Calculated properties

r2SCAN+U predicts that Ni3Se4O10Cl2 (C2/m) has an averaged Ni self-IFC of 157 N/m, an averaged Se self-IFC of 521 N/m, an averaged Cl self-IFC of 92 N/m and an averaged O self-IFC of 234 N/m. HSE06+D3 gives Ba2SeO5 (I4mm) a formation enthalpy of -2.04 eV/atom. MACE-MPA-0 (machine-learned potential) predicts that W3MoPb6O18 (R3) has a G_Hill of 6.22 GPa, an E_VRH of 17.73 GPa, a C11 of 65.85 GPa, a C12 of 46.23 GPa, a C13 of 23.34 GPa and a C33 of 53.08 GPa. DFT (r2SCAN) gives FeHfSi (P-62m) a largest on-site spin moment (sphere-integrated) of 2.08 μ_B. r2SCAN+rVV10 predicts that a random alloy of Bi1.867B0.133Te3 (R-3m) (remark: The cell didn't keep the structure that is given, since its atoms moved up to 1.2 Å from their sites, so its values are those of a distorted form) has a formation enthalpy of -0.21 eV/atom. DFT (r2SCAN) predicts that V (vanadium) (Pmma) has an incompressibility of 188 GPa. When V (Im-3m) is measured, the bulk modulus is 163 GPa (polycrystal, ultrasonic pulse-echo). r2SCAN+rVV10 predicts that monolayer MoTe2 on WSi2(110) has a work of separation without relaxation of 0.974 J/m2, an interlayer spacing at the contact of 2.79 angstrom and a contact work function of 4.319 eV. DD-RSH-CAM gives Ga2LiRbS4 (I-4) (+1% (100) biaxial strain) a calculated minimum direct energy gap of 4.286 eV. r2SCAN+rVV10 predicts that BaHfCl6 (C2/c) has an average net Bader charge per Ba atom of 1.63 e, an average net Bader charge per Hf atom of 2.49 e and an average net Bader charge per Cl atom of -0.69 e. r2SCAN with HSE06 band edges predicts that the ErS/SiGe(100) interface (remark: this method failed its lab check; 4f levels left out) has a Schottky barrier Φ_n of 0.90 eV and a Schottky barrier Φ_p of 0.13 eV. DFT (r2SCAN) gives Pd5Ca6 (Immm) an imaginary dielectric function ε_2 (interband only) at 0.5 eV of 63, an imaginary dielectric function ε_2 (interband only) at 0.75 eV of 68, an imaginary dielectric function ε_2 (interband only) at 1 eV of 36, an imaginary dielectric function ε_2 (interband only) at 1.25 eV of 31, an imaginary dielectric function ε_2 (interband only) at 1.5 eV of 19 and an imaginary dielectric function ε_2 (interband only) at 2 eV of 8.0. hybrid DFT (HSE06) predicts that CrCa2O4 (C2) has a max. abs. magnetic moment per Cr atom (within atomic spheres) of 1.63 μ_B. DFT (r2SCAN) gives the (010) surface of ZrSb2 (Pnnm) (ending in half a plane of Sb over Sb and Zr and, on the other side, ending in half a plane of Sb over Sb and Sb) a γ_avg of 0.94 J/m2 and an average tensile surface stress (τ_11 + τ_22)/2 of 1.3 N/m. DFT (r2SCAN) predicts that Pt2RhFe3 (P4/mmm) has a N(E_F) with SOC of 0.56 per eV per atom and a cohesive energy E_c including the spin-orbit interaction of 5.16 eV/atom. r2SCAN+rVV10 predicts that PuNa2KCl6 (R3) has a Pu local moment of 4.71 μ_B. r2SCAN+U gives the (011) surface of YBiFe6(BO3)8 (P2) a specific surface energy of 0.83 J/m2. r2SCAN with HSE06 band edges predicts that Cl on S's site in KPt2S3 (R-3m) (in the growth that favours it most) has an E_f(q = +1, E_F = E_VBM) of 1.22 eV, an E_f(q = 0, E_F = E_VBM) of 2.37 eV and an E_f(q = -1, E_F = E_VBM) of 4.17 eV. hybrid DFT (HSE06) predicts that SnCuLaS3 (P21/m) has a calculated min. direct gap of 2.38 eV, a bandgap calculated with spin–orbit coupling (SOC) of 2.14 eV and a calculated min. direct gap (incl. SOC) of 2.37 eV. r2SCAN+rVV10 predicts that a-Ge–Sb–Se (23 at.% Ge, 22 at.% Sb and 55 at.% Se) (remark: a learned potential made the glass) has a ρ of 4.954 g/cm3, a Young's modulus of elasticity of 20.924 GPa, a mean coordination number of 2.743, an average bond length d_avg of 2.543 angstrom and an energy of formation ΔE_f of -0.153 eV/atom. r2SCAN+rVV10 gives RuHgRbBr6 (P312) a V/N of 34.3 Å³/atom. DFT (r2SCAN) predicts that Al2InAs2Sb (Pm) has a hole effective mass (harmonic mean over directions) of 0.200 m_e. r2SCAN+rVV10 gives ordered Cs0.5Rb0.5Br (P4/mmm) a V/N of 36.2 Å³/atom. DFT (r2SCAN) predicts that RaTlIO6 (P312) has a formation enthalpy of -1.18 eV/atom. r2SCAN shifted to the HSE06 gap predicts that YCaON (P4/mmm) has a refractive index at 589 nm (E ⊥ c) of 2.76 and a n (E ∥ c, λ = 589 nm) of 2.33.